Compound	Symmetry	Case	Method	Atomic volume [Å^3/atom]	observed
CdS2O6F2	P-3	-	r2SCAN+rVV10	14	-
trigonal Be2 Hg1 Te6 Zn3	P3m1	-	DFT-r2SCAN	28	-
rhombohedral Ga2 S1 Se1	R3m	-1% uniaxial strain parallel to [1-100]	r2SCAN+D3(BJ)	23	-
rhombohedral strontium metagermanate (SrGeO₃)	R-3	-	DFT-r2SCAN	13	SrGeO3 (C2/c): volume = 15.91 Å³/atom (293 K, diffraction)
HP1-silicon(IV) sulfide	-	-	r2SCAN+D3(BJ)	23	SiS2 (I-42d): volume = 21.34 Å³/atom (diffraction)
rhombohedral C1 Nb2 Se2	R-3m	-	r2SCAN+rVV10	18	-
Fe13Co2	C2/m	-	DFT-r2SCAN	12	-
monoclinic Co3 Na4 O8 Pa1	C2/m	-	r2SCAN+U	12	-
tetragonal Al5 As3 P2	I-4m2	-	DFT (LDA)	21	-
tetragonal Ba2 La1 Rh1	P4/nmm	-	r2SCAN+rVV10	42	-
Al2TiO5	Pnnm	-	DFT-r2SCAN	12	-
GaPtAg6	P4/mmm	-	DFT-r2SCAN	17	-
BaVAs2O8	C2/m	-0.5% biaxial strain in the (001) plane	DFT-r2SCAN	14	unstrained BaVAs2O8 (P21/c): volume = 13.99 Å³/atom (diffraction)
LaGdCu2O2S2	P4mm	-	DFT-r2SCAN	16	-
tetragonal Cu5 Zn1	P4/mmm	-	PET-MAD-S 1.6 (machine-learned potential)	12	-
rhombohedral Hg1 Te5 Zn4	R3m	-	DFT-HSE06	30	-